First-principles data

* Pd [Fm-3m, #225]: AM05 volume 14.5 Å³/atom [measured: volume 14.71 Å³/atom (diffraction)]
* BePtOs₂ [P4mm, #99]: DFT (r2SCAN) volume 12.7 Å³/atom
* HfO2 [Pca21], +1.6% uniaxial strain along [010]: rev-vdW-DF2 volume 11.0 Å³/atom [measured: unstrained HfO2 (P21/c): volume 11.53 Å³/atom (diffraction)]
* Cs2MoO2F4 [Imm2]: DFT (r2SCAN) volume 21.2 Å³/atom
* antifluorite Rb₂Se [Fm-3m, #225]: DFT (PBEsol) volume 42.0 Å³/atom [measured: volume 42.97 Å³/atom (diffraction)]
* MnNiO2 [P4/mmm]: rigid-ion Morse (force field) (remark: not the ground state) volume 10.0 Å³/atom
* PdAg2 [I4/mmm]: DFT (r2SCAN) volume 16.4 Å³/atom
* BaScBO₆C [R3c, #161]: DFT (r2SCAN) volume 12.9 Å³/atom